Measured properties

compound	volume of the unit cell (measured)
Co4Nb2O9 (corundum-type trigonal, P-3c1, Z = 2, 300 K, X-ray powder diffraction)	326.8 Å³, or 10.89 Å³ per atom
MoC (γ', TiP type, P63/mmc, 8 atoms per cell, probably stabilised by oxygen or other impurities)	81.67 Å³, or 10.21 Å³ per atom
Cr2Ta (C15 Cu2Mg type, Fd-3m, Z = 8, low-temperature phase)	337.3 Å³, or 14.05 Å³ per atom
BaYb2CuO5 (Pnma, Z = 4, diffraction)	478.1 Å³, or 13.28 Å³ per atom
Cs4Ti3S14 (C2/c, Z = 4, 153 K, diffraction)	2246 Å³, or 26.74 Å³ per atom
Cs4PbI6 (trigonal zero-dimensional halide, R-3c, hexagonal axes, 66 atoms per cell, powder, 298 K, hexagonal setting, synchrotron XRD)	3365 Å³, or 50.99 Å³ per atom
WC (hexagonal, MoC type, P-6m2, 2 atoms per cell)	20.62 Å³, or 10.31 Å³ per atom
VH10SO10 (Pmn21, 44 atoms per cell, diffraction)	417.9 Å³, or 9.50 Å³ per atom
U2TeN2 (I4/mmm, Z = 2, diffraction)	198 Å³, or 19.80 Å³ per atom
Ni2SiO4 (spinel, Fd-3m, Z = 8, high-pressure phase)	515.8 Å³, or 9.21 Å³ per atom
CuH4Cl2O2 (Pmna, Z = 2, 100 K, diffraction)	220.3 Å³, or 12.24 Å³ per atom
CrTe (NiAs type, P63/mmc, Z = 2, 298 K)	85.35 Å³, or 21.34 Å³ per atom
NaTiFeO4 (alloy, Pnma, 28 atoms per cell, powder XRD)	291.8 Å³, or 10.42 Å³ per atom
RbBr (rock-salt, Fm-3m, 8 atoms per cell, 298 K)	321.4 Å³, or 40.18 Å³ per atom
Nd4Sb3 (I-43d, Z = 4, diffraction)	822.7 Å³, or 29.38 Å³ per atom
BaZnBO3F (P-6, Z = 1, diffraction)	95.12 Å³, or 13.59 Å³ per atom
Ag (P63/mmc, 2 atoms per cell, diffraction)	35.61 Å³, or 17.81 Å³ per atom
BaCu3O4 (Cmmm, 16 atoms per cell, diffraction)	236.7 Å³, or 14.80 Å³ per atom
Cu9Ga4 (γ1, D8(1-3), P-43m, 52 atoms per cell, ordered, 30-37% Ga, stable below 645 C)	660.8 Å³, or 12.71 Å³ per atom
RuB2 (orthorhombic, Pmmn, 6 atoms per cell, powder XRD)	53.87 Å³, or 8.98 Å³ per atom
FeSb (NiAs type, P63/mmc, 4 atoms per cell)	73.81 Å³, or 18.45 Å³ per atom
CSNF5 (Pnma, 32 atoms per cell, diffraction)	465.9 Å³, or 14.56 Å³ per atom
K3NdAs2S8 (C2/c, Z = 4, 180 K, diffraction)	1544 Å³, or 27.57 Å³ per atom
MoWC2 (hexagonal P6_3/mmc, P63/mmc, 8 atoms per cell, ceramic, X-ray diffraction)	83.23 Å³, or 10.40 Å³ per atom